DFT results

C2H10N2OS3W (P21/c, No. 14) by r2SCAN+rVV10 → occupation n_2p per N atom 3.9, centroid of the occupied N 2p PDOS (E_VBM = 0) -8.15 eV, occupation n_1s per H atom 0.6, centroid of the occupied H 1s PDOS (E_VBM = 0) -7.06 eV, occupation n_5d per W atom 4.2, centroid of the occupied W 5d PDOS (E_VBM = 0) -3.25 eV
CrN2 (P63/mmc), (10-10) surface, ending in Cr over 4 N, from the bulk band edges by HSE06 → surface ionization energy 4.2 eV
Na2MgSiS4 (C2/c), (11-2) surface by r2SCAN+rVV10 → surface formation energy 0.4 J/m^2
intermetallic La9Co2Bi9 (I4/mmm, No. 139), double counting: fixed, bands: r2scan, kelvin: 600 by r2SCAN+DMFT at 600 K with a fixed double counting, paramagnetic → DMFT gap in the paramagnetic phase 0.0 eV, maximum persistent local magnetic moment along one axis in the paramagnetic state (DMFT) 1.14 Bohr magnetons, highest DMFT-calculated instantaneous local moment along the quantization axis 1.62 Bohr magnetons
cesium lithium lead bromide Cs2Li2PbBr6 (C2/m, No. 12) by r2SCAN + spin-orbit coupling → valence-band spin splitting 0.00 meV, valence-band linear Rashba/Dresselhaus spin-splitting coefficient 0.00 eV Å, spin splitting ΔCB 0.00 meV, linear spin-splitting coefficient of the conduction band 0.00 eV Å
In2W3O12 (Pbcn) by r²SCAN → occupation n_5s per In atom 0.4, centroid of the occupied In 5s PDOS (E_VBM = 0) -5.38 eV, occupation n_5p per In atom 0.6, centroid of the occupied In 5p PDOS (E_VBM = 0) -3.63 eV, occupation n_5d per W atom 3.2, centroid of the occupied W 5d PDOS (E_VBM = 0) -3.25 eV
SrHfO3 (C2/m) by r²SCAN (remark: doubtful: two programs disagree under PBEsol) → a-axis lattice constant 11.61 Å
W2HfSi2C5 (P3m1, No. 156) by SCAN+rVV10 → formation energy from the elements 0.2 eV atom⁻¹
BiSbTe2S (R3m) by r2SCAN+rVV10 with the gap of HSE06, with independent particles → Im(ñ) of the film at 193 nm 1.37, film refractive index at 193 nm 0.82
intermetallic LaRu2Ga5 (Immm, No. 71) by r²SCAN → N_5d(EF) of La in states/(eV·La atom) 0.39, N_4f(EF) of La in states/(eV·La atom) 0.11, N_4d(EF) of Ru in states/(eV·Ru atom) 0.77, N_4s(EF) of Ga in states/(eV·Ga atom) 0.030, N_4p(EF) of Ga in states/(eV·Ga atom) 0.25
Ta on a GaP(100) substrate by r²SCAN → interfacial energy σ -0.668 J/m^2
ScTiFeSi2 (C2/m) by r²SCAN → average Bader charge of Sc 1.54 e, average Bader charge of Ti 1.26 e, average Bader charge of Fe -0.69 e, average Bader charge of Si -1.05 e
barium lutetium oxide Ba2Lu2O5 (Ima2, No. 46) by r2SCAN shifted to the HSE06 gap → lowest photon energy with direct absorption coefficient α_dir ≥ 1 μm⁻¹ 4.57 eV, computed onset–gap separation (E_onset − E_gap) 0.77 eV, lowest photon energy with direct absorption coefficient α_dir ≥ 10 μm⁻¹ 5.95 eV, direct optical absorption coefficient α at λ = 589 nm 0.00 per μm, ideal PCE at 0.5 μm absorber thickness (direct transitions only) 0.0 %
intermetallic NiRh4CuIn2 (P4/mmm, No. 123) by r²SCAN → interband imaginary permittivity ε″ at 3 eV 11, interband imaginary permittivity ε″ at 5 eV 5.9
Ba(BF4)(PF6) (P-62m, No. 189), electron carriers by r2SCAN + spin-orbit coupling → thermopower at 900 K for a doping level of 1e+18 cm⁻³ -578 μV/K, thermopower at 900 K for a doping level of 1e+19 cm⁻³ -380 μV/K, thermopower at 900 K for a doping level of 1e+20 cm⁻³ -191 μV/K
intermetallic Mg3NbPt4 (P4/mmm, No. 123) by r²SCAN → R(450 nm) 55 %, R(550 nm) 62 %, R(633 nm) 63 %, R(650 nm) 65 %
(1 1 0) Heusler DyPd2In surface, 4.7 Å thick layer by SevenNet-0 (machine-learned potential) → surface formation energy 0.9 J/m^2
calcium sulfide Ca6S5 (C2/m, No. 12) by r2SCAN+rVV10 → specific isochoric heat capacity cv at T = 298 K 0.632 J/g·K
AlB2-type HfB2 (P6/mmm, No. 191) by PET-OMAD-S (machine-learned potential) → average volume per atom 10 A^3/atom; vs experiment: volume = 9.90 Å³/atom (diffraction)
chalcopyrite AgGaTe2 by HSE06 + spin-orbit coupling → intrinsic thermopower at 600 K -535 μV/K, intrinsic thermopower at 900 K -343 μV/K
intermetallic Zr2Zn3Ga (Pmm2, No. 25) by HSE06 (remark: doubtful: it includes the strain energy of another functional's geometry) → formation energy from the elements -0.4 eV atom⁻¹
F-43m ZnSe(110) deposited on P63mc InN(11-20) by r2SCAN+rVV10 → interface separation energy 0.840 J/m^2, shortest film–substrate distance 1.94 Å, interface dipole Δ 0.649 eV
FeAl3Si2 (Pbcn) by PBEsol → net magnetic moment μ 0.0 μ_B/atom
C7H9CuMo3N5O10 (P21/m, No. 11) by r2SCAN+rVV10 → electric field gradient Vzz at Cu -13.3 ×10²¹ V/m², EFG asymmetry parameter η at the Cu site 0.06, modulus of the copper nuclear quadrupole coupling e²Qq/h 70.8 MHz, Cu NQR frequency ν_NQR (highest line) 35.4 MHz
Mg4AgCu (I422), (100) surface, 16.2 Å film by HSE06 → vacuum work function 3.5 eV
Sr2ZnGe (P21/m) by r²SCAN → modulus of the germanium nuclear quadrupole coupling e²Qq/h 10.5 MHz, Ge NQR frequency ν_NQR (highest line) 1.74 MHz
TaMo3Se6Te2 (Cm, No. 8) by rVV10 → formation energy from the elements -0.5 eV atom⁻¹
La4Ni3O10 (Cmce) by r2SCAN+rVV10 → formation energy from the elements -2.8 eV atom⁻¹
intermetallic Rh4PtZn2Ga (P4/mmm, No. 123) by r²SCAN → small-sphere absorption in water over the 400–700 nm range 14 μm²/μm³, small-sphere absorption in water over the 700–1350 nm range 4.0 μm²/μm³
LaO(O2) (Cmcm, No. 63) by r2SCAN, by a search for non-collinear orders → net moment μ_net with unconstrained spin directions 0.00 μB per formula unit
lead scandium niobium oxide Pb2ScNbO6 (P21/c, No. 14) by r²SCAN → average volume per atom 13 A^3/atom
HfSiC2 (P63mc, No. 186) by PBEsol (remark: doubtful) → average ε∞ 12.19, polarization-averaged long-wavelength refractive index 3.491